* trigonal CuPtIrRu (P3m1, no. 156): PET-MAD-S 1.6 (machine-learned potential) volume 14 A^3/atom
* Ca6AsP2I3 (C2/m): DFT-LDA calculated E_gap 1.4 eV
* BaHI (P4/nmm): r²SCAN+rVV10 heat of formation -1.5 eV/atom
* hexagonal BiSrLi (P63/mmc, no. 194): r²SCAN volume 30 A^3/atom
* monoclinic PtGeSb (P21/c, no. 14): r²SCAN volume 21 A^3/atom
* monoclinic LaKGeSe4 (P21, no. 4): r²SCAN mass per unit volume 4.40 g/cm^3, E_hull (compound itself excluded from the hull) -32 meV/atom, atomization energy per atom 4.08 eV/atom
* monoclinic BiKS2 (P21/c, no. 14): r²SCAN+rVV10 E_hull (compound itself excluded from the hull) 38 meV/atom
* monoclinic AuLi3H4O4 (Cm, no. 8), two-dimensional crystal, layer number N = 1: PBE+D3(BJ) cleaving energy 1.1 J m-2
* Cs3Ni2O4 (Cmcm): r²SCAN+rVV10 (remark: the magnetic order is undecided) net spin moment 0.1 μB/atom
* hexagonal Be (P63/mmc, no. 194), under an applied pressure of 4.5 GPa: GGA-PBEsol cell parameter a 2.228 Å, lattice constant c 3.530 Å, mass per unit volume 1.972 g/cm^3, mean nearest-neighbour distance 2.184 Å, shortest Be–X distance (X in the first shell) 2.184 Å, maximum distance from Be to its first-shell neighbors 2.228 Å; vs lab value: Be (P63/mmc) at ambient pressure: density = 1848 kg/m³, or 1.848 g/cm³ (standard conditions); Be (hcp, P63/mmc) at ambient pressure: a = 2.285, c = 3.583 Å
* tetragonal Ba2PoO4 (I4/mmm, no. 139): r²SCAN+rVV10 heat of formation -2.3 eV/atom
* orthorhombic Sn3MgO4 (Pmm2, no. 25): MACE-MPA-0+D3(BJ) (machine-learned potential) volume 18 A^3/atom
* cubic OsMoNb2 (Fm-3m, no. 225): r²SCAN volume 16 A^3/atom
* rhombohedral ScSiTe3 (R-3, no. 148): diffusion Monte Carlo on cohesion (with LDA's fixed nodes) DMC cohesive energy 3.97 eV/atom
* w-BN (P63mc, no. 186), under +1.5% shear between [11-20] and [0001]: GGA-PBEsol lowest optical-branch frequency at the BZ center (negative for an imaginary mode) 468.0 1/cm, isotropic average of the lattice thermal conductivity tensor at 300 K 711.1 W/(m·K), lattice thermal conductivity κ⊥ (normal to c) at 300 K 725.6 W/(m·K), lattice contribution to the c-axis thermal conductivity at 300 K 682.0 W/(m·K), directionally averaged lattice thermal conductivity at 300 K without isotope scattering 1318 W/(m·K); vs lab value: unstrained BN (P63/mmc): thermal conductivity = 4.8 W/(m K) (along c, 295 K, time-domain thermoreflectance); unstrained BN (cubic, F-43m): thermal conductivity = 6 W/(cm K) (300 K); unstrained BN (phase not stated): thermal conductivity = 390 W/(m K) (in the basal plane, 300 K, pyrolytic, parallel to layers, 95.6% dense)
* Nb6InSn (Pm-3): MS2 heat of formation -0.2 eV/atom
* AlSb with a GaSb content of 33% and zinc doping of 10^19.9 cm⁻³, for a growth temperature of 520 °C and an anion share of 0.6: VASP (PBEsol) log10 of the p-type carrier density in 1/cm³ 19.90, acceptor level above the valence band maximum 0.0238 eV, log10 of the number of compensating elementary charges per cm³ 13.73, supersaturation (μ − μ_sat) -0.200 eV
* monoclinic BeHBO3 (P21, no. 4): r²SCAN mass per unit volume 2.72 g/cm^3, E_hull (compound itself excluded from the hull) 5 meV/atom, atomization energy per atom 5.80 eV/atom
* Ta3Nb3Sn2 (R-3): GGA-PBE mass per unit volume 11.68 g/cm^3, density of states at the Fermi level 1.48 per eV per atom
* rhombohedral Bi2Au3Na3 (R-3m, no. 166): r²SCAN+rVV10 mass per unit volume 8.92 g/cm^3, E_hull (compound itself excluded from the hull) 22 meV/atom, atomization energy per atom 2.80 eV/atom, density of states at the Fermi level 0.04 per eV per atom
* cubic GaSr2SbO6 (Fm-3m, no. 225): DFT-LDA net spin moment 0.0 μB/atom
* orthorhombic GaBaSbO (Pmc21, no. 26): r²SCAN max(⟨me*⟩, ⟨mh*⟩) 0.34 mₑ
* orthorhombic TaTlSe3 (Cmc21, no. 36): r²SCAN+rVV10 mass per unit volume 7.73 g/cm^3, atomization energy per atom 4.48 eV/atom, density of states at the Fermi level 0.117 per eV per atom
* Cs2LiFeF6 (Pnnm): r²SCAN+U (remark: the magnetic order is undecided) site magnetic moment (max.) 4.06 Bohr magnetons, Js 0.00 T, ferromagnetic stabilization energy relative to the lowest competing magnetic order 0.0 meV per magnetic atom
* orthorhombic In2GeI4 (Pbam, no. 55): HSE06 with spin-orbit coupling offset of the lowest direct bandgap above the fundamental bandgap (HSE06 hybrid functional with spin–orbit interaction) 0.35 eV, HSE06 band gap reduction due to spin-orbit coupling 0.09 eV
* rhombohedral Sc2F3Br3 (R3, no. 146), two-dimensional crystal, 5-layer slab: PBE+D3(BJ) cleaving energy 0.3 J m-2
* hexagonal AgCaP (P-62m, no. 189): r²SCAN net spin moment 0.0 μB/atom
* monoclinic RhMnLa2O6 (C2/m, no. 12): HSE calculated E_gap 1.6 eV
* AlB2-type TiB2 (P6/mmm), at 1.5 GPa: GGA-PBE average DOS within approximately ±0.2 eV of the Fermi level 0.135 states/eV per atom, free-carrier plasma energy averaged over all directions 3.554 eV, basal-plane Drude plasma energy ħω_p 3.655 eV, free-carrier plasma energy in the c direction 3.342 eV, direction-averaged ρλ 23.14 10⁻¹⁶ Ω m², (ρλ)_ab 21.06 10⁻¹⁶ Ω m²
* SrRu2O6 (P-31m), double counting: following, kelvin: 600: PBEsol+DMFT at 600 K, paramagnetic paramagnetic DFT+DMFT gap 0.0 eV, largest screened local moment along one axis from paramagnetic DMFT 1.5 Bohr magnetons, largest single-axis instantaneous local moment from dynamical mean-field theory 2.13 Bohr magnetons; vs lab value: SrRu2O6 (P-31m): band gap = 0.4 eV (single crystal, 10 K, Ru L3 RIXS)
* TiOS (P213): PET-OMAD-S (machine-learned potential) VRH shear modulus G 55.51 GPa, Young's modulus E in the Hill approximation 148.4 GPa, single-crystal elastic constant C11 234.3 GPa, single-crystal elastic constant C12 109.4 GPa, single-crystal elastic constant C44 51.31 GPa, Poisson's ratio (Voigt–Reuss–Hill average) 0.336
* tetragonal Al2Mg2Ba (I4/mmm, no. 139): r²SCAN heat of formation -0.2 eV/atom